Calculated properties

| formula | space group | functional | distance to the convex hull [meV/atom] | E_coh [eV atom⁻¹] | density of states at the Fermi level [per eV per atom] | Sommerfeld parameter γ from the bare DOS at E_F [mJ/(mol K²)] | ρ [g/cm³] | heat of formation with spin-orbit effects included [eV atom⁻¹] | experiment |
|---|---|---|---|---|---|---|---|---|---|
| hexagonal Bi2Ge2Te5 | P-3m1 | r²SCAN+rVV10 | 54 | 3.00 | 0.06 | 1.26 | 7.07 | -0.102 | density 7.244 g/cm³ (trigonal, calculated from lattice parameters), formation enthalpy -0.2418 eV/atom (powder, 298 K, EMF of concentration cells) |
| WH | P63/mmc | r2SCAN | 191 | 4.96 | 0.29 | 1.38 | 17.48 | 0.198 | - |